First-principles data

DFT-r2SCAN gives Ta2B (I4/mcm) a magnetic moment per atom of 0.00 μ_B/atom.

r²SCAN+rVV10 with HSE06 band edges predicts that Ibam SiS2(110) on F-43m AlAs(110) has a VBO (SiS2 relative to AlAs) of -1.87 eV and a CBO (SiS2 relative to AlAs) of 0.0225 eV.

DFT-r2SCAN gives YCoB2 (#62) (at a temperature of 600 K) a cutoff frequency for 50% of the phonon heat transport in 100 nm grains of 114 1/cm and a cutoff frequency for 90% of the phonon heat transport in 100 nm grains of 174 1/cm.

DFT-r2SCAN gives La4RuRh2 (#12) a small-sphere absorption in water over the 400–700 nm range of 11 μm²/μm³ and a small-sphere absorption in water over the 700–1350 nm range of 4.3 μm²/μm³.

r²SCAN + spin-orbit coupling predicts that holes in the valence band of Ag2MgGeO4 (#82) (remark: The undoped crystal's own electrons and holes change the coefficient by 10 μV/K or more up to 10¹⁸ per cm³ at 600 K and up to 10²⁰ at 900 K, and the second set's often at heavier doping and lower temperature too. Those values, of which some even have their sign reversed, hang on the gap, and on giving electrons and holes the same relaxation time. r2SCAN usually makes a gap too narrow. HSE06 gives these bands a gap of 1.93 eV) has a 300 K Seebeck coefficient when doped to 1e+18 carriers per cubic centimeter of 766 uV/K, a 300 K Seebeck coefficient when doped to 1e+19 carriers per cubic centimeter of 567 uV/K, a 300 K Seebeck coefficient when doped to 1e+20 carriers per cubic centimeter of 369 uV/K and a 300 K Seebeck coefficient when doped to 1e+21 carriers per cubic centimeter of 176 uV/K.

DFT-r2SCAN gives BaAuIn6 (#123) a bulk modulus B of 49 GPa.

r²SCAN+rVV10 predicts that CuTa2Se5 (#63) has a small-sphere absorption in water over the 400–700 nm range of 14 μm²/μm³ and a small-sphere absorption in water over the 700–1350 nm range of 5.9 μm²/μm³.

Experiment gives V2O3 (C2/c) a volume of 10.01 Å³/atom (diffraction). r²SCAN+U gives monoclinic vanadium trioxide a cell volume per atom of 10.1 Å^3/atom.

PBE0 gives N on O's site next to interstitial Cu in alpha-quartz SiO2 (P3221) (remark: the host may rearrange around N_O–Cu_i(-2); the host may rearrange around Cu_i(-1)) a binding energy ((N_O-Cu_i)′′ formed from N_O′ + Cu_i′, positive if bound) of 0.40 eV.

r²SCAN + spin-orbit coupling gives V2WFe (#51) a magnetocrystalline anisotropy K of 2.56 MJ/m³, a magnetic anisotropy ΔE of 0.43 meV per magnetic atom and a spin magnetization of 0.15 T.

In experiments on FeSn2 (I4/mcm), the ordered moment is 1.64 μB (C16 (CuAl2 type), for Fe, 5 K). DFT-r2SCAN predicts that FeSn2 (I4/mcm) (remark: not the ground state) has a density of states within about 0.4 eV of the Fermi energy of 0.494 states/eV per atom, a spin polarisation in the vicinity of the Fermi level of -21.53 % and a maximum spin magnetic moment on a single atom of 2.463 μB.

DFT-HSE06 predicts that BaSrHfS4 (I4mm) has a high-frequency relative permittivity of 5.84, a refractive index of 2.42, a birefringence of 0.092, a below-gap reflectance of 0.172 and an electronic dipole polarizability of 27.2 Å³ per formula unit.

r²SCAN + spin-orbit coupling predicts that electrons in orthorhombic TiNiSi (Pnma) (remark: The undoped crystal's own electrons and holes change the coefficient by 10 μV/K or more up to 10²⁰ per cm³ at 300 K, up to 10²¹ at 600 K and up to 10²¹ at 900 K, and the second set's often at heavier doping and lower temperature too. Those values hang on the overlap, and on giving electrons and holes the same relaxation time. HSE06 gives these bands no gap) has a 300 K Seebeck coefficient when doped to 1e+18 carriers per cubic centimeter of -26 uV/K, a 300 K Seebeck coefficient when doped to 1e+19 carriers per cubic centimeter of -26 uV/K, a 300 K Seebeck coefficient when doped to 1e+20 carriers per cubic centimeter of -30 uV/K and a 300 K Seebeck coefficient when doped to 1e+21 carriers per cubic centimeter of -43 uV/K.

r²SCAN+rVV10 gives CrH16C8O2Br2 (#2) a Pugh ratio (K/G) of 1.79, a compressional wave velocity of 3.61 km s⁻¹, a S-wave velocity V_S of 2.05 km s⁻¹, a mean sound velocity v_m of 2.28 km s⁻¹, a Debye temp. of 324 K and a minimum lattice thermal conductivity of 0.98 W/(m·K).

DFT-r2SCAN predicts that Sr3Si5 (#63) has a L* value of 69, a CIELAB red-green coordinate a* of -1, a CIELAB yellow-blue coordinate b* of -2 and a CIELAB chroma C* of 3.

HISS predicts that Ca3SnSe4 (#123) (at 0.5 GPa) has a calculated electronic band gap of 0.76 eV.